orthorhombic AlSBr [Pca2_1, #29]; r2SCAN+rVV10; volume: 26 Å³ per atom
tetragonal CoPd7Se8 [P-4, #81]; r2SCAN; volume: 20 Å³ per atom
MnP-type nickel monosilicide; LDA; volume: 11 Å³ per atom [measured: volume 12.15 Å³/atom (diffraction)]
rhombohedral SnGe3Si10 [R3m, #160], ε_biax = +1% in the (0001) plane; PBEsol; volume: 22 Å³ per atom